Calculated properties

compound  space group  case  method  remark  result  measured
AgKO₂  Pmmm, No. 47  -  r²SCAN  -  V/N 15.7 Å³/atom  -
Pt₂RhCr  I4̄m2, No. 119  -  r²SCAN  -  distance between the nearest chromium and platinum atoms 2.72 angstrom; distance between the nearest rhodium and platinum atoms 2.72 angstrom  -
GaPbNb₄C₂  P6̄m2, No. 187  -  r²SCAN  -  V/N 15.5 Å³/atom  -
BeCdSe₂  Cm, No. 8  -  HSE06  -  high-frequency dielectric constant 5.97; refractive index (RI) 2.44; refractive index anisotropy (Δn) 0.075; sub-gap reflectivity R 0.176; optical polarizability 13.3 Å³ per formula unit  -
ordered InSb₀.₂₅As₀.₇₅  Pm3̄m, No. 221  -  SCAN+rVV10  -  DOS near E_F (about ±0.4 eV) 0.500 states/eV per atom; ΔE_mix vs. Fm3̄m InAs and Fm3̄m InSb 36.69 meV per atom  -
ordered LaNi₂As₁.₅P₀.₅  P4̄m2, No. 115  -  r²SCAN  -  number of 4s electrons per arsenic atom in filled states 1.5; normalized first moment of the occupied As 4s projected density of states about E_F -11.70 eV; number of 4p electrons per arsenic atom in filled states 3.7; normalized first moment of the occupied As 4p projected density of states about E_F -4.05 eV; number of 3p electrons per phosphorus atom in filled states 3.6; normalized first moment of the occupied P 3p projected density of states about E_F -4.24 eV  -
Ag(001) on Ti-ended PbTiO3(100) (tetragonal perovskite structure)  -  -  r2SCAN+rVV10  this method failed a lab check: a work of adhesion's change between two substrates  work of separation 0.86 J/m²; work of adhesion (capped at twice the metal surface energy) 0.86 J/m²; equilibrium wetting angle θ_eq 110 °  -
Sr₂P₂S₆  P2₁/c, No. 14  -  r²SCAN  -  frequency of the highest phonon mode 625 cm-1; ω_LO,max at Γ 625 cm-1; mean phonon frequency 246 cm-1; θ_D (from mean phonon frequency) 472 K; widest phononic band gap 104 cm-1; zero-point vibrational energy (ZPVE) 45.8 meV per atom  -
Al₇Mg  Fm3̄m, No. 225  -  r²SCAN  -  reflectance dip wavelength 700 nm; R at the reflectance dip 76 %  -
cinnabar-type CdTe  -  [112̄0], [11̄00] shear strain component = +1.5%  r²SCAN  -  strain energy per atom 0.413 meV per atom; tangential stress 0.271 GPa  -
Ga₄CoTh  Cmcm, No. 63  -  r²SCAN  -  mean Bader basin volume V_Bader of Th 22.4 Å3; mean Bader basin volume V_Bader of Co 14.3 Å3; mean Bader basin volume V_Bader of Ga 17.3 Å3  -
Pr₂O₂S  P3̄m1, No. 164  temperature: 600 K  r²SCAN  -  κ_ph 6.5 W/m·K; lattice contribution to thermal conductivity in the isotopically pure limit 6.5 W/m·K; lattice thermal conductivity at a crystallite size of 100 nm 4.3 W/m·K; lattice contribution to the thermal diffusivity 3.1 mm²/s; C_V per unit volume 2.07 MJ/(m³ K); heat-capacity-weighted anharmonic linewidth (% of frequency) 2.8  -
Al₂Ni₄LaCa₂  C2/m, No. 12  -  r²SCAN  -  number of 3p electrons per aluminum atom in filled states 2.6; normalized first moment of the occupied Al 3p projected density of states about E_F -2.53 eV  -
FeMnNb₂  Fm3̄m, No. 225  -  r2SCAN with spin–orbit coupling  -  local orbital moment on Mn for spin quantisation along the c axis -0.001 μB; local orbital moment on Fe for spin quantisation along the c axis 0.028 μB; orbital moment of Mn for a-axis magnetisation -0.003 μB  -
zeta-Ta₄C₃  R3̄m, No. 166  -  r²SCAN  -  bulk modulus B_0 303 GPa  -
amorphous Hf88Te12 oxide  -  -  r2SCAN+rVV10  a learned potential made the glass  average Born dynamical charge of hafnium 5.02 e; average Born dynamical charge of oxygen -2.45 e; average Born dynamical charge of tellurium 4.23 e  -
ZnTi₂ZrC  P4/mmm, No. 123  -  r²SCAN  -  d(log moment)/d(log volume) 6.12; bulk modulus 148 GPa  -
TlCdSm  P6₃/mmc, No. 194  -  r²SCAN  -  V_zz(Cd) 8.97 ×10²¹ V/m²; cadmium electric field gradient (EFG) asymmetry parameter 0.02; V_zz(Tl) 14.2 ×10²¹ V/m²; thallium electric field gradient (EFG) asymmetry parameter 0.03  -
Zn₁₂Sr  Fm3̄c, No. 226  elements: metals  r²SCAN  -  minimum swap energy ΔE_swap over pairs of unlike atoms 3.78 eV  -
PrOBr  P4/nmm, No. 129  chlorine substitutional on oxygen  r2SCAN+rVV10 with HSE06 band edges  further charges may be stable; 4f levels left out  (+/0) donor level above the valence band 5.08 eV; (+/0) donor level below the conduction band 0.45 eV  -
Co₂Zr  P6₃/mmc, No. 194  -  r²SCAN  -  net magnetic moment μ 0.77 μB per atom  -
Fe2Pd5Pt2  C2/m  -  r²SCAN  -  C44 99.0 GPa; C55 60.9 GPa; C66 101 GPa; C15 16.3 GPa; C25 3.8 GPa; C35 -23.3 GPa  -
NiHf₆Te₂  P31m, No. 157  selenium substitutional on tellurium, 1 out of 6  TM  doubtful: it includes the strain energy of another functional's geometry  substitutional energy -0.44 eV  -
Cu2HgSnSe4  I-4  -  PET-MAD-S 1.6 (machine-learned potential)  -  formation energy -0.33 eV atom⁻¹  -
In₄IrBa  Pmma, No. 51  -  HSE06 with spin–orbit coupling  -  undoped electrical conductivity over relaxation time along the a axis at 300 K 160 ×10¹⁸ per Ω m s; undoped electrical conductivity over relaxation time along the a axis at 600 K 160 ×10¹⁸ per Ω m s; undoped electrical conductivity over relaxation time along the a axis at 900 K 160 ×10¹⁸ per Ω m s; relaxation-time-normalized electrical conductivity of the undoped crystal parallel to the b axis at 300 K 330 ×10¹⁸ per Ω m s; relaxation-time-normalized electrical conductivity of the undoped crystal parallel to the b axis at 600 K 330 ×10¹⁸ per Ω m s; relaxation-time-normalized electrical conductivity of the undoped crystal parallel to the b axis at 900 K 330 ×10¹⁸ per Ω m s  -
HoBa₂O₃Cl  P4/nmm, No. 129  -  r²SCAN  -  electron effective mass m_n* (density of states) 0.83 m_e; effective density of states at the conduction band edge at 300 K 1.9e+19 cm⁻³; splitting between the lowest and second-lowest conduction bands 0.57 eV; m_h 1.6 m_e; valence band DOS mass 3.8 m_e; hole effective density of states (Nv) at 300 K 1.8e+20 cm⁻³  -
La₂Sc₂CBi₂  I4/mmm, No. 139  -  r2SCAN+rVV10  -  V_zz(La) -8.32 ×10²¹ V/m²; lanthanum electric field gradient (EFG) asymmetry parameter 0.00; magnitude of e²qQ/h at the La site 41.5 MHz; frequency of the uppermost La NQR line 8.88 MHz; V_zz(Sc) -10.4 ×10²¹ V/m²; scandium electric field gradient (EFG) asymmetry parameter 0.12  -
γ-SeO2  Pmc21  -  r2SCAN+rVV10  -  V/N 13.9 Å³/atom  SeO2 (P42/mbc): volume 14.75 Å³/atom (286 K, diffraction)
FeB-type MnB  -  -  PBE  -  formation energy -0.49 eV atom⁻¹  formation enthalpy -75.31 kJ/mol, or -0.3903 eV/atom (298 K)
iron-chromium-boron glass (50 at.% Fe, 35 at.% Cr and 15 at.% B)  -  -  r²SCAN  a learned potential made the glass  mass density 6.995 g/cm³; average coordination number 12.412; average bond length 2.539 angstrom; ΔE_f 0.217 eV atom⁻¹  -
ZnCs₃H₅  I4/mcm, No. 140  interstitial hydrogen, reservoirs: phases into which the host would decompose  r2SCAN with HSE06 band edges  -  defect formation energy at mid-gap 1.19 eV  -
D019 Mg₃Y  -  -  r²SCAN  -  Y 4d partial density of states at the Fermi level per eV per Y atom 2.01  -